DFT results

According to r²SCAN with HSE06 band edges, the point defect N_S in hexagonal KNbS₂ (#194) (growth conditions giving the lowest defect formation energy) has a ΔHf (EF = E_VBM + Eg/2) of 2.13 eV.
According to MACE-MPA-0 (machine-learned potential), trigonal Ni₅Co₂SiGe₃ (#156) has an atomic volume of 12.3 Å^3/atom.
According to r2SCAN, the Hf_Zr–Ca_Zr complex in monoclinic zirconium(IV) oxide (#14) has a binding energy (Ca_Zr²⁻ + Hf_Zr⁰ -> (Ca_Zr–Hf_Zr)²⁻, positive = bound) of 0.03 eV.
According to r²SCAN+rVV10, SeI2 (Fd-3m) has a first-neighbor distance r(Se–I) of 2.75 Å.
According to CAM-B3LYP, tetragonal ThOTe (thorium oxide telluride) (#129) (at the r2SCAN geometry) (remark: it relaxed far from the starting structure) has a theoretical band gap of 4.07 eV. Measurements on it find an optical gap of 1.45 eV (at an unstated temperature, by optical absorption, on a single crystal).
According to r²SCAN+rVV10, monolayer ZrS2 on Zn(0001) has a Wad (unrelaxed) of 0.511 J m-2, a sheet-to-surface distance of 2.89 Å, a work function Φ of the contact of 4.48 eV and an E_vac(with sheet) − E_vac(without sheet) of 0.808 eV.
At the HSE06 level, N on P's site next to Te on P's site in zinc-blende GaP (F-43m) (remark: the host may rearrange around N_P–Te_P(-1)) shows a total magnetization for charge state q = -1 of 0 μ_B.
At the r²SCAN+rVV10 level, non-crystalline N₅₃.₅Si₄₆.₅ (2.68 g/cm3) (remark: a learned potential made the glass) shows a high-frequency dielectric constant ε∞ of 4.73 and a relative permittivity εr (static) of 8.74.
At the r2SCAN level, monoclinic Na₂TiOS₂ (#14) (absolute temperature 300 K) shows a median phonon group velocity (heat-carrying modes, minimum-κ direction) of 1.7 km s⁻¹ and a median τ of heat-carrying phonons along the direction of lowest κ of 8.3 ps.
At the r2SCAN level, alpha-dicalcium diphosphate shows an energy above the convex hull of 6 meV atom⁻¹, an atomisation energy per atom of 5.80 eV atom⁻¹ and a density ρ of 2.95 g cm⁻³. Experiment gives Ca2P2O7 (P21/c) a density of 2.947 g/cm³ (α, 295.65 K).
At the r2SCAN level, Mg4TiIn (Amm2) (remark: doubtful: it includes the strain energy of another functional's geometry) shows a ΔEf of 0.04 eV atom⁻¹.
At the r²SCAN+rVV10 level, orthorhombic antiperovskite Ba₃GeO(010) with a rhombohedral LaAlO₃(011̄2) overlayer shows a minimum atom–atom distance between film and substrate of 1.82 Å.
At the r2SCAN level, LuIrCoIn (F-43m) shows a frequency of the lowest Γ-point optical mode (negative values denote imaginary frequencies) of 148.8 1/cm.
According to r²SCAN with spin–orbit coupling, conduction electrons in tetragonal Ca₂ZnSi₂O₇ (#113) has a thermopower S with 1e+18 carriers/cm³ at 300 K of -399 uV/K, a thermopower S with 1e+19 carriers/cm³ at 300 K of -209 uV/K and a thermopower S with 1e+20 carriers/cm³ at 300 K of -67 uV/K.
According to DD-RSH-CAM, W on Si's site in 3C-SiC (F-43m) has a ZPL position for electron capture by a center of charge +2 of 1.30 eV, a lattice relaxation energy for electron capture by the +2 charge state of 0.36 eV, a mean phonon energy of the q → q − 1 electron-capture transition with q = +2 of 102 meV, a lower bound on the HR factor for electron capture at charge +2 of 3.5, a classical electron capture barrier for charge state +2 of 0.62 eV and a PL peak position for radiative electron capture by the +2 charge state of 0.94 eV.
According to r²SCAN+rVV10, the (001) surface of NH4Zn4RhZr3F24 (P1) has a surface energy σ of 0.44 J m-2.